Computed values

crystal  symmetry  case  theory  remark  result  expt.
BiAl4Sn3P4S20Br  P1  -  HSE06 with spin-orbit coupling  -  HSE06 spin splitting at the conduction band minimum 280 meV; valley splitting at the valence band maximum (HSE06) 0.000 meV; direct–fundamental bandgap difference ΔE_g in HSE06 with SOC 0.11 eV  -
Al₃P₂As  P4̄m2, tetragonal  -  PBEsol  doubtful  average electron effective mass 0.33 mₑ  -
BaMgSn  Pnma, orthorhombic  -  r2SCAN  -  Ba-site V_zz 6.47 ×10²¹ V/m²; Ba-site field-gradient asymmetry parameter 0.15; magnitude of C_Q(Ba) 36.9 MHz; highest Ba NQR frequency 18.5 MHz; Mg-site V_zz 0.37 ×10²¹ V/m²; Mg-site field-gradient asymmetry parameter 0.09  -
Zr₂PdAl₆  P3̄m1, trigonal  -  r2SCAN  -  formation enthalpy -0.6 eV atom⁻¹  -
Cr4SnSe8  F-43m  -  r2SCAN + spin-orbit coupling  -  spin contribution to the magnetization 0.45 T  -
Ti₆CN₂(110) slab  P4₂/mnm, tetragonal  terminated by 3 Ti over Ti₆C₂N₄  r2SCAN  -  surface formation energy 2.7 J m⁻²  -
MgCdZn₄Se₄STe  P1, triclinic  -  r2SCAN  -  formation enthalpy -0.9 eV atom⁻¹  -
Ca₂CoFeO₅  Ima2, orthorhombic  -  r2SCAN  -  ρ 4.15 g cm⁻³; signed distance to the hull of all other phases (positive above) 49 meV/atom; crystal binding energy relative to isolated atoms 5.36 eV atom⁻¹  -
Cu₇Be₆  P4/m, tetragonal  -  r2SCAN  -  formation enthalpy -0.1 eV atom⁻¹  -
MgCd₂Zn₃Te₆  Cm, monoclinic  -  TM  doubtful: it includes the strain energy of another functional's geometry  formation enthalpy -0.4 eV atom⁻¹  -
MoRu₃Ga₂  P4/mmm, tetragonal  -  r2SCAN  -  formation enthalpy -0.2 eV atom⁻¹  -
Ba₂GaSi₃  Fmmm, orthorhombic  -  r2SCAN  -  ρ 4.61 g cm⁻³  -
K₂NaPaSe₄  P2/m, monoclinic  -  r2SCAN+rVV10  -  m_h at 6° to the (001) plane normal 1.8 mₑ; hole effective mass along b 2.1 mₑ; effective hole mass along a direction 6° from the a axis 4.9 mₑ  -
HfTi₃Ga₂N₂  P3m1, trigonal  -  PBEsol  -  bulk elastic modulus 169 GPa  -
MnNi2  P21/m  +3% uniaxial strain along [100]  PBEsol+DMFT  -  largest long-lived d-shell local moment in the paramagnetic state 3.166 Bohr magnetons; largest instantaneous d-shell magnetic moment 3.417 Bohr magnetons  -
ScPt2B  P6222  -  r2SCAN  -  Sc 3d projected DOS at the Fermi level (states/eV per Sc atom) 0.34; Pt 5d projected DOS at the Fermi level (states/eV per Pt atom) 0.058; B 2p projected DOS at the Fermi level (states/eV per B atom) 0.088  -
SrPdAgSb₂  P4/nmm, tetragonal  -  r2SCAN  -  hyperbolic window width 0.00 eV; average interband dielectric loss factor ε″ over the 800–2500 nm band 29  -
MgNiP  Pnma, orthorhombic  -  r2SCAN  -  unscreened Drude plasma energy 3.90 eV; lowest of the three principal unscreened plasma energies 2.38 eV; position of the lowest plasmon resonance 1.80 eV; optical transparency window width ΔE above the plasmon 0.00 eV; solar absorptance of an opaque sample 53 %; T_vis of a 10 nm film 43 %  -
KLi₂CeCl₆  R3, rhombohedral  -  r2SCAN+U  -  separation of the two highest valence bands in the VBM spin channel 1.87 eV; splitting between the highest spin-up and highest spin-down valence states 1.87 eV  -
Ag₂FeF₅  Immm, orthorhombic  -  HSE06  -  ε_∞ 2.82; index of refraction 1.68; optical anisotropy Δn 0.026; below-gap reflectance 0.064; electronic polarizability volume 9.92 Å³ per formula unit  -
Rh (100)/Bi₁₂GeO₂₀ (100)  -  -  r2SCAN+rVV10  this method failed a lab check: work of separation  interface separation energy 1.69 J m⁻²  -
NiInPuO₆  P3̄1c, trigonal  -  r2SCAN+U  -  magnitude of C_Q(In) 11.1 MHz; highest In NQR frequency 1.85 MHz; O-site V_zz -6.13 ×10²¹ V/m²; O-site field-gradient asymmetry parameter 0.72; magnitude of C_Q(O) 3.80 MHz; highest O NQR frequency 1.05 MHz  -
PdTe₂ (0001)/tetragonal BaTiO₃ (100)  -  -  r2SCAN+rVV10  this method failed a lab check: work of separation  interface separation energy 0.44 J m⁻²  -
coloradoite (mercury telluride)  -  -  r2SCAN  -  unit cell dimension a 6.579 angstrom; ρ 7.655 g cm⁻³; average nearest-neighbour interatomic distance 2.849 angstrom; d_min(Te–first shell) 2.849 angstrom; maximum first-shell bond length around tellurium 2.849 angstrom  a = 6.46 Å, density 8.079 g/cm³ (single crystal, 290 K)